First-principles data

Al2NP (R3m) by PBEsol+D3(BJ) → lowest optical phonon at the zone centre (negative if imaginary) 145.6 cm⁻¹
NaV5Br12 (P1) by r²SCAN+U+rVV10 → Curie Weiss temperature -19 K
KCuPuSe3 (Cmcm) by r²SCAN+rVV10 → band centre from the valence band top (filled shells, Pu 5f) -1.39 eV, electrons per atom (filled shells, Se 4p) 4.6, band centre from the valence band top (filled shells, Se 4p) -2.48 eV
Gd3CoNi (C2/m) by r2SCAN meta-GGA → quadrupole coupling size (Ni) 12.7 MHz, highest NQR line (Ni) 6.47 MHz
LaCuTeS(011) (P21/c), Te termination above La by r2SCAN meta-GGA → calculated gap at face 0.68 eV
Cs2HfF6 (P-3m1) by HSE06 hybrid DFT → calculated band gap 9.58 eV
LiAuF4 (C2/m) by AFQMC → cohesive energy 3.208 eV/atom
HfTi2Ni4Sb4(001) (I-42m), half a layer of Ni termination above HfSb2, from the bulk band edges by HSE06 hybrid DFT → surface electron affinity 3.88 eV
BaCoCr2O8 (C2/m) by r²SCAN+U → net moment 0.25 μB per atom
MoAlB MAB phase, mobile electrons by HSE06+SOC → highest power factor over relaxation time (300 K) 2.7 ×10¹⁰ W/(m K² s), highest power factor over relaxation time (600 K) 6.1 ×10¹⁰ W/(m K² s), highest power factor over relaxation time (900 K) 7.3 ×10¹⁰ W/(m K² s)
NbSeBr3 (P2/c), hole transport by HSE06+SOC → Seebeck coefficient at 600 K (doping 1e+18 per cm³) 674 μV/K, Seebeck coefficient at 600 K (doping 1e+19 per cm³) 476 μV/K, Seebeck coefficient at 600 K (doping 1e+20 per cm³) 280 μV/K, Seebeck coefficient at 600 K (doping 1e+21 per cm³) 98 μV/K
cubic Laves phase HfFe2 by r2SCAN meta-GGA → net moment 1.23 μB per atom [observed: net moment 1.12 μB/atom (at 4.2 K)]
ordered Cs2.5K0.5As (P-6m2) by SevenNet-0 (machine-learned potential) → volume 48.6 Å³ per atom
Fr2TlMo3F12 (R-3m) by r²SCAN+U → mean spins with what they induce (Mo) 3 μB
YCo3B2 (P6/mmm) by r2SCAN meta-GGA → largest atomic moment 0.62 μB, magnetisation 0.00 T, size of the spin polarisation at Fermi level 0.00 %, lead of parallel spins over the best other order -16 meV per magnetic atom
a-Ga26Te65Se9 (at.%) by r²SCAN+rVV10 (remark: a learned potential made the glass) → density 5.340 g/cm³, Young's modulus 22.348 GPa, mean coordination 2.853, mean bond length 2.661 Å, formation energy -0.193 eV/atom
Ca2Pd2GaAl (Ibam) by r2SCAN meta-GGA → mean Bader charge (Ca) 1.36 e, mean Bader charge (Pd) -2.15 e, mean Bader charge (Ga) 0.10 e, mean Bader charge (Al) 1.48 e
AlSbP (36.4% P) (F-43m), random solid solution by r²SCAN+rVV10 → mixing energy 49.6 meV/atom, interaction parameter 0.429 eV per shared site, density 3.75 g/cm³, volume above Vegard's law -0.5 %
Na2Zn3(SeO3)4·2H2O (C2/c) by r²SCAN+rVV10 shifted to the HSE06 gap → refractive index at 589 nm (at 4° from a) 1.73, refractive index at 589 nm (nearly perpendicular to the ab plane) 1.77, refractive index at 589 nm (along b) 1.82
GaAl4As5 (I-4) by r2SCAN meta-GGA → volume 22.9 Å³ per atom
GeP7 (P21/c) by r2SCAN meta-GGA → electron density of states mass 1.8 m_e, effective density of conduction states at 300 K 6.2e+19 per cm³, distance to the next conduction band 0.00 eV, hole mass 0.60 m_e, hole density of states mass 0.75 m_e, effective density of valence states at 300 K 1.6e+19 per cm³
Zr3Cu4Si2 (P-62m) by DFT (PBEsol) → resistivity at 300 K of a square wire 8 nm wide 102.2 μΩ cm
Pd8In2Sn (Immm) by r2SCAN meta-GGA → states at the Fermi level 0.32 per eV per atom
amorphous Zr92La8 oxide by r²SCAN+rVV10 (remark: a learned potential made the glass) → harmonic heat capacity (100 K) 0.174 J/(g K), harmonic heat capacity (150 K) 0.274 J/(g K), harmonic heat capacity (200 K) 0.351 J/(g K), harmonic heat capacity (250 K) 0.407 J/(g K), harmonic heat capacity (300 K) 0.447 J/(g K), harmonic heat capacity (400 K) 0.497 J/(g K)